Compound  Space group  Case  Method  Remark  Result  lab value
GeIrTi  No. 187  (11-20) surface plane, t_film = 4.2 Å  PBEsol+DMFT  -  electronic heat capacity coefficient γ 8.823 mJ/(mol K²)  -
Ba4Br4Ir  No. 12  -  r2SCAN+rVV10  -  energy above hull 22 meV/atom; cohesive energy 4.25 eV/atom; states at Fermi level 0.37 per eV per atom; unenhanced Sommerfeld coefficient 7.83 mJ/(mol K²); density 5.46 g/cm³; formation energy with spin-orbit coupling -1.747 eV/atom  -
FeHf2N2  No. 139  -  PBEsol+DMFT  -  electronic heat capacity coefficient γ 10.490 mJ/(mol K²)  -
Sr2PdAl6  P-3m1  -  r2SCAN meta-GGA  -  energy above hull 108 meV/atom; cohesive energy 3.59 eV/atom; states at Fermi level 0.42 per eV per atom; unenhanced Sommerfeld coefficient 8.91 mJ/(mol K²); density 3.86 g/cm³  -
Ca3MgPd3  No. 63  -  r2SCAN meta-GGA  -  energy above hull 0.0 meV/atom; cohesive energy 3.56 eV/atom; states at Fermi level 0.36 per eV per atom; unenhanced Sommerfeld coefficient 6.02 mJ/(mol K²); density 4.79 g/cm³  -
Ho2PbPd2  No. 127  -  r2SCAN meta-GGA  4f levels left out  energy above hull 0.0 meV/atom; states at Fermi level 0.53 per eV per atom; unenhanced Sommerfeld coefficient 6.25 mJ/(mol K²); density 11.37 g/cm³; formation energy with spin-orbit coupling -0.922 eV/atom  -
alpha-SnS  Pnma  -  DFT (PBEsol)  doubtful: it relaxed to a cell whose proportions differ from the given one's by over 8%  lowest optical phonon at the zone centre (negative if imaginary) 39.49 cm⁻¹; mean linear thermal expansion coefficient at 300 K 14.18 10⁻⁶/K; mean Grüneisen parameter at 300 K 0.903; heat capacity at constant pressure at 300 K 48.08 J/(mol K); entropy at 298.15 K 77.98 J/(mol K)  linear thermal expansion coefficient 14.1 10⁻⁶/K (α, 300 K, average over axes), heat capacity 49.26 J/(mol K) (298 K), standard entropy 77 J/(mol K) (298.15 K, evaluated compilation)
TiMo2Sn  Ama2  -  r2SCAN meta-GGA  -  energy above hull 7 meV/atom; cohesive energy 4.98 eV/atom; states at Fermi level 0.40 per eV per atom; unenhanced Sommerfeld coefficient 3.76 mJ/(mol K²); density 8.91 g/cm³; formation energy with spin-orbit coupling -0.182 eV/atom  -
amorphous W55B40Ta5  -  -  r2SCAN meta-GGA  a learned potential made the glass  vibrational entropy at 300 K 3.04 k_B per atom; zero-point energy 57.8 meV/atom  -
Ag2TcF8  C2/m  -  r2SCAN+rVV10  -  energy above hull 40 meV/atom; cohesive energy 3.67 eV/atom; states at Fermi level 0.37 per eV per atom; unenhanced Sommerfeld coefficient 9.6 mJ/(mol K²); density 5.06 g/cm³  -
F2O2Sr2  No. 12  -  a learned potential, harmonic, on a structure that the potential relaxed and DFT didn't  -  ratio of the lowest phonon gap's upper edge to its lower (1 if there is no gap) by a learned potential 2.03; zero-point energy by a learned potential 48.2 meV per atom; vibrational entropy at 298 K by a learned potential 150.6 J/(mol K)  -
Sr2Rh3IrSb4  P-4m2  -  r2SCAN meta-GGA  -  energy above hull 12 meV/atom; cohesive energy 4.45 eV/atom; states at Fermi level 0.46 per eV per atom; unenhanced Sommerfeld coefficient 10.9 mJ/(mol K²); density 8.75 g/cm³; formation energy with spin-orbit coupling -0.720 eV/atom  -
VNi6  R-3m  -  r2SCAN meta-GGA  -  energy above hull 117 meV/atom; cohesive energy 4.67 eV/atom; states at Fermi level 0.92 per eV per atom; unenhanced Sommerfeld coefficient 15.12 mJ/(mol K²); density 8.90 g/cm³  -
non-crystalline Al2O3–SrO–HfO2 (29 mol% Al2O3, 42.6 mol% SrO, 28.4 mol% HfO2)  -  -  r2SCAN+rVV10  a learned potential made the glass  vibrational entropy at 300 K 2.38 k_B per atom; zero-point energy 72.5 meV/atom  -
BCaPt2Rh  No. 123  -  r2SCAN meta-GGA  -  energy above hull 90 meV/atom; cohesive energy 5.72 eV/atom; states at Fermi level 0.09 per eV per atom; unenhanced Sommerfeld coefficient 1.10 mJ/(mol K²); density 11.94 g/cm³; formation energy with spin-orbit coupling -0.670 eV/atom  -
iron monosulfide (FeS)  No. 194  -  PBEsol+DMFT  -  electronic heat capacity coefficient γ 10.556 mJ/(mol K²)  FeS (P4/nmm): Sommerfeld coefficient 5.1 mJ/(mol K²) (at a low temperature, from the heat capacity, on a single crystal)